{"formula": "β-mercuric iodate", "xc": "r2SCAN+rVV10", "average volume per atom [Å³ per atom]": 15.5, "lab value": "volume 15.72 Å³/atom (diffraction)"}
{"formula": "Zr6TaIn5", "sg": "Cmmm", "xc": "r2SCAN", "shear modulus μ [GPa]": 42.4, "Young's modulus E [GPa]": 112, "ν": 0.32, "crystallographic density Dx [g/cm^3]": 8.29, "incompressibility K [GPa]": 105, "universal anisotropic index": 2.7}
{"formula": "C2H8N4O6Zn", "sg": "P-1", "xc": "r2SCAN+rVV10", "bulk modulus divided by modulus of rigidity": 2.85, "longitudinal sound velocity vL [km/s]": 4.28, "shear sound velocity [km/s]": 2.09, "average elastic wave velocity vm [km/s]": 2.35, "Debye temperature TD [K]": 335, "minimum phonon thermal conductivity [W/mK]": 1.1}
{"formula": "BiBa3Te2O9", "sg": "P-3m1", "xc": "r2SCAN", "bare conduction-electron plasma energy Ep [eV]": 2.65, "minimum unscreened ħω_p over polarizations [eV]": 2.45, "ħω of the lowest plasmon [eV]": 0.97, "interband absorption edge [eV]": 1.14, "width of the transparency window above the plasmon [eV]": 0.17, "solar energy absorption of an opaque layer [%]": 76}